Simulation summary

EuPtGe in P2$_1$3; r²SCAN; bulk modulus B$_0$: 84 GPa
TiVF$_6$ in R$\bar{3}$; r2SCAN+U; bulk modulus B$_0$: 15 GPa
C12H17NO3S in P-1; r2SCAN+rVV10; bulk modulus B$_0$: 12 GPa
cubic Tm$_2$O$_3$; r²SCAN; bulk modulus B$_0$: 166 GPa [measured: bulk modulus 149 GPa (cubic C-type, powder, high-pressure XRD)]
YFeIrO6 in P-31c; r2SCAN+U; bulk modulus B$_0$: 170 GPa
VO$_2$ in P2$_1$/c; r2SCAN+U; bulk modulus B$_0$: 196 GPa [measured: VO2 (monoclinic M1, P21/c): bulk modulus 213 GPa (300 K, high-pressure powder XRD)]
Bi$_2$Sb$_2$STe$_5$ in P2/m; PET-MAD-S 1.6+D3(BJ) (machine-learned potential); bulk modulus B$_0$: 30 GPa
Co6Sn2B in Fm-3m; r²SCAN; bulk modulus B$_0$: 167 GPa
Zn$_3$In$_4$Te$_9$ in C2; r2SCAN+rVV10; bulk modulus B$_0$: 33 GPa
ScTi$_2$O$_5$ in C2/c; GGA-PBEsol; bulk modulus B$_0$: 194 GPa
CaRhBi in Pnma; GGA-PBEsol; bulk modulus B$_0$: 81 GPa
sulvanite-type Cu$_3$NbTe$_4$; r2SCAN+rVV10; bulk modulus B$_0$: 38 GPa
SrPt$_2$In$_3$ in Cmcm; PET-MAD-S 1.6 (machine-learned potential); bulk modulus B$_0$: 83 GPa
ScCrMn in I2$_1$2$_1$2$_1$; r²SCAN; bulk modulus B$_0$: 62 GPa
MgScCu$_2$ in Fm$\bar{3}$m; GGA-PBEsol; bulk modulus B$_0$: 89 GPa
Sc$_2$AsSe in P6$_3$/mmc; r2SCAN+rVV10; bulk modulus B$_0$: 92 GPa